Calculated properties

* Cu2ZrS3 in C2/m, electrons: r2SCAN + SOC (remark: The undoped crystal's own electrons and holes change the coefficient by 10 μV/K or more up to 10¹⁸ per cm³ at 600 K and up to 10¹⁹ at 900 K, and the second set's often at heavier doping and lower temperature too. Those values hang on the gap, and on giving electrons and holes the same relaxation time. r2SCAN usually makes a gap too narrow) thermopower at room temperature for a doping level of 1e+18 cm⁻³ -499 μV K⁻¹, thermopower at room temperature for a doping level of 1e+19 cm⁻³ -304 μV K⁻¹, thermopower at room temperature for a doping level of 1e+20 cm⁻³ -131 μV K⁻¹, thermopower at room temperature for a doping level of 1e+21 cm⁻³ -26 μV K⁻¹
* lutetium oxide in R-3c: HISS calculated smallest valence-to-conduction band gap at the same k-point 6.703 eV [observed: Lu2O3 (cubic, Ia-3): band gap 5.8 eV]
* La3InHf5Se3S10 in C2/m: r2SCAN volume per atom 24 Å³ per atom
* LiGaPo2 in I-42d: r2SCAN+rVV10 shear modulus G 11 GPa, Young's modulus E 28 GPa
* Mn2Ir in Pnma: r2SCAN dNN(Mn–Ir) 2.64 Å, minimum Mn–Mn interatomic distance 2.66 Å
* In4P2NSb in P3m1: PET-OMat-S (machine-learned potential) volume per atom 26 Å³ per atom
* Y3WN5 in Pnma: r2SCAN volume per atom 15 Å³ per atom
* AgZn2GaS4 in Pmn21: r2SCAN volume per atom 21 Å³ per atom
* Tm3B5O12 in Pmna, oxygen vacancy defect, Wyckoff position 4h (0, 0.24, 0.93): r2SCAN with HSE06 band edges (remark: further charges may be stable) free-to-bound emission linewidth at room temperature (hole capture in charge state 0) 0.93 eV
* YCu2Al5 in Immm: r2SCAN (remark: metallic, and in good metals electrons carry most of the heat) K/G 1.52, compressional wave velocity 6.61 km s⁻¹, shear-wave speed cs 3.91 km s⁻¹, mean sound speed 4.33 km s⁻¹, T_Debye 505 K, minimum lattice contribution to the thermal conductivity 1.2 W/mK
* strontium hydride chloride in P4/nmm, holes: r2SCAN + SOC (remark: The holes are so heavy that they may hop rather than move in bands, which the calculation assumes) thermopower at room temperature for a doping level of 1e+18 cm⁻³ 790 μV K⁻¹, thermopower at room temperature for a doping level of 1e+19 cm⁻³ 592 μV K⁻¹, thermopower at room temperature for a doping level of 1e+20 cm⁻³ 393 μV K⁻¹, thermopower at room temperature for a doping level of 1e+21 cm⁻³ 191 μV K⁻¹
* GdPS in Pnma, (1 0 1)-oriented surface, top layer Gd, then Gd and S: r2SCAN sphere-integrated magnetic moment of the topmost gadolinium atoms 6.96 μB
* Ca2Al2Ge2Te in P3m1: r2SCANh volume per atom 25 Å³ per atom
* Y3IrO6 in R-3, self-trapped electron polaron: r2SCAN self-trapping energy 1.14 eV, trap level below the conduction band edge 2.34 eV, energy cost of the lattice distortion 1.20 eV
* barium zirconate in R-3c, nitrogen-for-oxygen substitution, growth conditions giving the lowest defect formation energy: r2SCAN with HSE06 band edges (remark: further charges may be stable) energy of defect formation with the Fermi level at the gap centre 1.47 eV
* NaLuP2S6 in P-1: r2SCAN 44 component of the elastic stiffness tensor in Voigt notation 23.8 GPa, 55 component of the elastic stiffness tensor in Voigt notation 14.1 GPa, 66 component of the elastic stiffness tensor in Voigt notation 14.2 GPa, 14 component of the elastic stiffness tensor in Voigt notation -4.9 GPa, 15 component of the elastic stiffness tensor in Voigt notation 4.1 GPa, 16 component of the elastic stiffness tensor in Voigt notation -1.0 GPa
* TiCuGeAs in P4/nmm, (102) surface: r2SCAN surface energy 1.1 J/m²
* 4H-silicon carbide, oxygen–silicon complex (O_{i}–Si_{C}): r2SCAN trap level Et − Ev (2+/0) 0.94 eV, trap level Et − Ev (0/2-) 2.33 eV
* ZrPt2Se6 in C2/m, -1.2% isotropic strain within the (001) plane: rev-vdW-DF2 ΔE vs. the undeformed cell 1.582 meV atom⁻¹, average in-plane normal stress (+ tensile, − compressive) -0.920 GPa
* GdCu2Si2 in I4/mmm: r2SCAN Bader partial charge averaged over Gd sites 1.57 e, Bader partial charge averaged over Cu sites -0.31 e, Bader partial charge averaged over Si sites -0.47 e
* Ga3Al2N4P in R3m, -0.5% biaxial strain in the (10-10) plane: optB88-vdW near-Fermi-level density of states (DOS, window half-width ≈ 0.2 eV) 0.065 states/eV per atom
* GdUH2I4 in P-6m2: r2SCAN+rVV10 electric field gradient (EFG) Vzz at gadolinium nuclei 6.07 ×10²¹ V/m², asymmetry parameter of the electric field gradient at Gd 0.01, Gd quadrupolar coupling magnitude 186 MHz, Gd NQR frequency ν_NQR (highest line) 93.1 MHz
* InAl6Sb3As4 in C2/m, pressure: 4 GPa: HSE06 volume per atom 20 Å³ per atom
* CaNi5N4 in Pmm2: r2SCAN enthalpy of formation -0.1 eV atom⁻¹
* cubic Cs2ZrCl6(110) covered by cubic Gd2O3(110): r2SCAN+rVV10 ideal work of separation 0.312 J/m², shortest interfacial contact distance 2.76 Å, dipole potential step across the interface -0.633 eV
* amorphous Ge35Sb14Se51: r2SCAN with HSE06's shift (remark: a learned potential made the glass; this method failed a lab check: Tauc gap, between like materials) calculated Eg (Tauc) 0.926 eV
* CsNa3P4O12·4H2O in Imm2: r2SCAN me* 0.54 m₀
* RbKBeI4 in P21/m: r2SCAN+rVV10 enthalpy of formation -1.3 eV atom⁻¹
* Ba2ScTaS6 in P21/c: r2SCAN electric field gradient (EFG) Vzz at barium nuclei 3.78 ×10²¹ V/m², asymmetry parameter of the electric field gradient at Ba 0.85, Ba quadrupolar coupling magnitude 21.6 MHz, Ba NQR frequency ν_NQR (highest line) 12.0 MHz, electric field gradient (EFG) Vzz at scandium nuclei 0.175 ×10²¹ V/m², asymmetry parameter of the electric field gradient at Sc 0.74
* Sc2HfZr4 in R3m: r2SCAN incompressibility K 82.8 GPa
* C5BCl2MnO5 in Fdd2, pressure: 3 GPa: HSE06+D3 cell length a 6.317 Å, lattice constant b 22.60 Å, length of lattice vector c 11.47 Å, ρ 2.246 g/cc, mean nearest-neighbour (NN) spacing 1.320 Å, shortest O–X distance (X in the first shell) 1.140 Å [observed: C5BCl2MnO5 (Fdd2): a = 6.776, b = 23.778, c = 12.024 Å (173 K, diffraction, on the paper's own axes)]
* Fddd RuGa2(001) on Pnma BaCl2(001): r2SCAN+rVV10 with HSE06 band edges valence band offset of RuGa2 with respect to BaCl2 3.83 eV, conduction band offset of RuGa2 with respect to BaCl2 -1.83 eV